At the r2SCAN level, Li6PO5I (F-43m) shows a formation energy per atom of -2.3 eV/atom. At the r2SCAN level, ScCu5 (P6/mmm) shows a bare conduction-electron plasma energy Ep of 5.75 eV, a minimum unscreened plasma energy over polarizations of 4.61 eV, a position of the lowest plasmon resonance of 11.10 eV, a quasi-static Q_LSPR (−ε1/ε2) at 633 nm of 0.47, an absorptance averaged over the solar spectrum in the opaque limit of 30 % and a light transmittance τv of a 10 nm layer of 33 %. At the r2SCAN level, Y6Si2AsSe3 (C2/m) shows an ε2^inter(3 eV) of 8.0 and an ε2^inter(5 eV) of 7.1. According to r2SCAN, Ni4Pd3Pt2 (C2/m) has a bulk modulus K of 194 GPa. At the r2SCAN level, Sr2Pt2Au (C2/c) shows a bare conduction-electron plasma energy Ep of 3.10 eV, a minimum unscreened plasma energy over polarizations of 2.57 eV, a position of the lowest plasmon resonance of 9.44 eV, an absorptance averaged over the solar spectrum in the opaque limit of 51 %, a light transmittance τv of a 10 nm layer of 32 % and a spectral width of the indefinite-permittivity range of 0.00 eV. At the r2SCAN+rVV10 level, LaMg2Bi3 (Pmc21) shows a barycentre of the filled part of the Bi 6p band referenced to the Fermi energy of -2.40 eV. According to PBEsol, CaPbWO6 (P312) has an ε∞ (isotropic average) of 5.546, a direction-averaged n(0) of 2.355 and a signed birefringence (nε − nω) of -0.643. According to r2SCAN, MgAg4Zn3 (P4/mmm) has an ε2^inter(0.5 eV) of 30, an ε2^inter(0.75 eV) of 7.4, an ε2^inter(1 eV) of 3.0, an ε2^inter(1.25 eV) of 1.6, an ε2^inter(1.5 eV) of 0.97 and an ε2^inter(2 eV) of 3.8. According to r2SCAN + spin-orbit coupling, Ca2SiO4 (C2) has a VB spin splitting of 2 meV and a spin splitting of the conduction band of 0.00 meV. At the r2SCAN+rVV10 level, La2SbTe (R-3m) shows a formation energy per atom of -1.7 eV/atom. According to r2SCAN, Cs2K2RuO4 (C2/m) has an averaged Cs self-IFC of 47 N/m, an averaged K self-IFC of 46 N/m, an averaged Ru self-IFC of 392 N/m and an averaged O self-IFC of 150 N/m. At the r2SCAN+D3(BJ) level, Y2CBr2 (R-3m) (+3.6% shear, axes [11-20] and [0001]) shows an E(ε) − E(0) of 0.897 meV/atom and a tangential stress of 0.331 GPa. According to r2SCAN+rVV10, CsRbGeOS2 (C2/m) has an E(VB) − E(VB−1) of 0.01 eV. According to PBEsol, germanium dioxide (GeO2) (I-42d) has a calculated bandgap of 3.8 eV. Measurements on GeO2 (rutile, P42/mnm) find a band gap of 4.68 eV (10 K, optical absorption). At the r2SCAN+rVV10 level, Ag8BiTe6 (R-3) shows a formation energy per atom of -0.1 eV/atom. According to r2SCAN, CuIn5S8 thiospinel (at a temperature of 300 K) has a lattice heat conductivity of 3.5 W m⁻¹ K⁻¹, a kL (no isotope scattering) of 3.5 W m⁻¹ K⁻¹, a polycrystalline lattice thermal conductivity (100 nm grain size) of 2.0 W m⁻¹ K⁻¹, a lattice heat diffusivity of 2.0 mm²/s, a constant-volume heat capacity of 1.73 MJ/(m³ K) and an anharmonic linewidth/frequency (heat-capacity-weighted, %) of 2.6.